DFT results

Formula & Space group & expt. & Theory & Isochoric heat capacity (50 K) [J/(mol K)] & Isochoric heat capacity (100 K) [J/(mol K)] & Isochoric heat capacity (200 K) [J/(mol K)] & Isochoric heat capacity (298 K) [J/(mol K)] & Isochoric heat capacity (600 K) [J/(mol K)] & Isochoric heat capacity (1000 K) [J/(mol K)] \\
\hline
Ag$_{6}$Mo$_{2}$O$_{7}$ClF$_{3}$ & P3m1 & - & r2SCAN meta-GGA & 156 & 258 & 357 & 403 & 450 & 466 \\
CaGa2Se2S2 & Cccm & - & r2SCAN meta-GGA & 52.5 & 105.7 & 148.4 & 161.7 & 171.5 & 173.6 \\
Ag$_{4}$MnTe$_{4}$ & I-42m & - & r²SCAN+rVV10 & 122.4 & 185.4 & 213.3 & 219.6 & 223.2 & 224.1 \\
BaAg$_{2}$S$_{2}$ & P-3m1 & - & r2SCAN meta-GGA & 60.0 & 93.5 & 114.5 & 120.0 & 123.5 & 124.5 \\
Nb$_{2}$FeNiSn$_{2}$ & I-42d & - & r2SCAN meta-GGA & 28.8 & 82.8 & 126.0 & 138.6 & 147.0 & 148.8 \\
In2Se3 & C2/m & In2Se3 (R3m): heat capacity 123.8 J/(mol K) (298.15 K, Tian-Calvet and relaxation calorimetry) & r²SCAN+rVV10 & 54.5 & 95.0 & 116.0 & 120.5 & 123.5 & 124.5 \\
CH$_{3}$NH$_{3}$AsO$_{2}$·H$_{2}$O & P2$_{1}$ & - & r²SCAN+rVV10 & 36 & 76 & 118 & 147 & 214 & 265 \\
MgGaRhO$_{4}$ & Imma & - & r2SCAN meta-GGA & 9.1 & 37.8 & 93.1 & 126.0 & 159.6 & 168.7 \\
Mg$_{3}$CrN$_{4}$ & Pmn2$_{1}$ & - & r2SCAN meta-GGA & 10.4 & 40.8 & 100.8 & 136.8 & 179.2 & 191.2 \\
BiAlO$_{3}$ & Pcca & - & r2SCAN meta-GGA & 19.0 & 41.0 & 74.0 & 93.0 & 114.5 & 120.5 \\
hexagonal Cd(OH)$_{2}$ & - & - & r²SCAN+rVV10 & 15.5 & 35.5 & 66.5 & 82.0 & 99.5 & 107.0 \\
Mg$_{2}$In & P-62m & - & r2SCAN meta-GGA & 25.8 & 51.3 & 67.5 & 71.4 & 73.8 & 74.4 \\
Sr$_{5}$As$_{2}$OS & P4/mmm & - & r²SCAN+rVV10 & 99.0 & 162.9 & 200.7 & 212.4 & 221.4 & 223.2 \\
MgGe$_{2}$O$_{5}$ & P-1 & - & r2SCAN meta-GGA & 11.2 & 44.8 & 104.8 & 140.0 & 180.0 & 192.0 \\
RbZn2(BO3)Br2 & R32 & - & r2SCAN meta-GGA & 71.1 & 116.1 & 154.8 & 175.5 & 204.3 & 216.0 \\
Pt2SeS3 & C2/m & - & r²SCAN+rVV10 & 26.4 & 69.0 & 117.6 & 133.2 & 145.2 & 148.2 \\
Ba$_{2}$AgAlS$_{4}$ & P2$_{1}$/c & - & r²SCAN+rVV10 & 71.2 & 124.0 & 168.0 & 183.2 & 195.2 & 197.6 \\
LiGaBr3 & P21/m & - & r²SCAN+rVV10 & 55.0 & 89.5 & 113.0 & 119.0 & 123.0 & 124.0 \\
ScVSbO$_{6}$ & C2/c & - & r²SCAN+U & 15.3 & 54.0 & 124.2 & 164.7 & 206.1 & 217.8 \\
alpha-NaAlO$_{2}$ & - & NaAlO2 (Pna21): heat capacity 73.3 J/(mol K) (298 K) & r2SCAN meta-GGA & 2.8 & 18.0 & 52.0 & 71.2 & 91.2 & 96.4 \\
Na$_{5}$MnO$_{4}$ & Pmn2$_{1}$ & - & r²SCAN+U & 34 & 102 & 180 & 212 & 239 & 245 \\
Ni4Nb2O9 & Pbcn & - & r²SCAN+U & 30 & 106 & 226 & 286 & 346 & 364 \\
ordered GeSe$_{0.75}$S$_{0.25}$ & P-1 & - & r²SCAN+rVV10 & 18.6 & 34.4 & 44.8 & 47.4 & 49.2 & 49.6 \\
CaMn7O12 & Im-3 & - & r²SCAN+U & 44 & 144 & 308 & 392 & 468 & 488 \\
NaCrF$_{4}$ & P2$_{1}$/c & - & r²SCAN+U & 21.0 & 58.2 & 103.2 & 123.6 & 142.2 & 147.0 \\
Ga$_{7}$S$_{10}$ & R32 & - & r2SCAN meta-GGA & 95 & 206 & 332 & 376 & 411 & 420 \\
CdGeAsP & Cc & - & r2SCAN meta-GGA & 30.4 & 57.6 & 83.2 & 91.6 & 97.6 & 98.8 \\
MgCr4Se8 & F-43m & - & r2SCAN meta-GGA & 96 & 207 & 283 & 304 & 320 & 322 \\
AgMgGaF$_{6}$ & P-31c & - & r2SCAN meta-GGA & 43.2 & 90.9 & 157.5 & 187.2 & 214.2 & 220.5 \\
SrB$_{2}$C$_{2}$ & I4/mcm & - & r2SCAN meta-GGA & 9.0 & 26.0 & 50.0 & 69.5 & 102.0 & 115.5 \\
otavite (CdCO$_{3}$) & - & heat capacity 82.4 J/(mol K) (298 K) & r2SCAN meta-GGA & 19.0 & 43.0 & 66.5 & 80.0 & 104.0 & 115.5 \\
NbCoGe & Pnma & - & r2SCAN meta-GGA & 12.6 & 38.7 & 61.8 & 68.4 & 73.2 & 74.1 \\